{"formula": "TeAsI", "sg": "No. 11", "xc": "DFT-LDA", "volume [Å³ per atom]": 31.2}
{"formula": "LaLuTe3", "sg": "P21/m", "xc": "r2SCAN+rVV10", "volume [Å³ per atom]": 33.3}
{"formula": "ScLaGe3", "sg": "No. 194", "xc": "GGA-PBEsol", "volume [Å³ per atom]": 21.5}
{"formula": "PrKTe2", "sg": "No. 166", "xc": "r2SCAN+rVV10", "volume [Å³ per atom]": 37.4, "measured": "volume = 37.21 Å³/atom (diffraction)"}
{"formula": "Al4S2Te3Se", "sg": "No. 1", "xc": "GGA-PBEsol", "volume [Å³ per atom]": 27.3}
{"formula": "In4NP3", "sg": "No. 160", "xc": "optB88-vdW", "volume [Å³ per atom]": 24.0}
{"formula": "lithium metagallate", "sg": "No. 227", "xc": "r²SCAN", "volume [Å³ per atom]": 8.8, "measured": "LiGaO2 (Pna21): volume = 10.75 Å³/atom (diffraction)"}
{"formula": "NiLa3Ca", "sg": "No. 12", "xc": "r²SCAN", "volume [Å³ per atom]": 34.2}
{"formula": "Al3ScLa12", "sg": "No. 123", "xc": "r²SCAN", "volume [Å³ per atom]": 31.7}
{"formula": "RhW3", "sg": "No. 223", "xc": "TM", "volume [Å³ per atom]": 15.4}
{"formula": "cubic tripotassium antimonide", "sg": "No. 225", "xc": "r2SCAN+rVV10", "volume [Å³ per atom]": 36.8, "measured": "volume = 38.29 Å³/atom (diffraction)"}
{"formula": "In2Mg2NaCl7", "sg": "No. 12", "xc": "r2SCAN+rVV10", "volume [Å³ per atom]": 25.6}
{"formula": "Ba2ZnS3", "sg": "Pnma", "xc": "r2SCAN+rVV10", "volume [Å³ per atom]": 26.4, "measured": "volume = 26.74 Å³/atom (diffraction)"}
{"formula": "Ga3InP3Sb", "sg": "No. 156", "xc": "HSE", "volume [Å³ per atom]": 23.7}
{"formula": "In3AgSbAsSe2", "sg": "No. 25", "case": "1/1 superlattice", "xc": "r²SCAN", "volume [Å³ per atom]": 30.0}
{"formula": "RuPS", "sg": "No. 14", "xc": "r²SCAN", "volume [Å³ per atom]": 15.0}
{"formula": "TcAgLiBr6", "sg": "No. 163", "xc": "r2SCAN+rVV10", "volume [Å³ per atom]": 25.6}
{"formula": "CuAl", "sg": "No. 8", "xc": "r2SCAN+SOC", "volume [Å³ per atom]": 13.1, "measured": "CuAl (C2/m): volume = 14.03 Å³/atom (diffraction)"}
{"formula": "La2Ba3Sb4", "sg": "No. 15", "xc": "r²SCAN", "volume [Å³ per atom]": 38.3}
{"formula": "AlIrLa", "sg": "No. 62", "xc": "r²SCAN", "volume [Å³ per atom]": 21.0}
{"formula": "A15 AlV3", "xc": "HSE", "volume [Å³ per atom]": 13.5}
{"formula": "Mg2InGa3", "sg": "C2/c", "xc": "r²SCAN", "volume [Å³ per atom]": 19.8}
{"formula": "LiSrBa", "sg": "No. 107", "xc": "HSE", "volume [Å³ per atom]": 49.2}
{"formula": "CdSbO2Br", "sg": "No. 63", "xc": "r²SCAN", "volume [Å³ per atom]": 18.2}
{"formula": "orthorhombic beryllium silicon nitride", "xc": "SCAN", "volume [Å³ per atom]": 8.3, "measured": "volume = 8.36 Å³/atom (diffraction)"}
{"formula": "BaGeF6", "sg": "Fm-3m", "xc": "SCAN+rVV10", "volume [Å³ per atom]": 20.8, "measured": "BaGeF6 (R-3m): volume = 13.63 Å³/atom (diffraction)"}
{"formula": "KBa7Cu4(AsO4)7(SO4)", "sg": "Pm", "xc": "HSE", "volume [Å³ per atom]": 17.3}
{"formula": "AlCu2Y2", "sg": "No. 65", "xc": "BEEF-vdW", "volume [Å³ per atom]": 20.6}
{"formula": "Ba2GeO3", "sg": "No. 62", "xc": "r²SCAN", "volume [Å³ per atom]": 18.4}
{"formula": "GaCuSr", "sg": "No. 198", "xc": "r²SCAN", "volume [Å³ per atom]": 23.6}
{"formula": "La3N2Se", "sg": "P-3m1", "xc": "r²SCAN", "volume [Å³ per atom]": 21.5}
{"formula": "3R-niobium(IV) sulfide", "case": "at 4 gigapascals", "xc": "rev-vdW-DF2", "volume [Å³ per atom]": 17.9}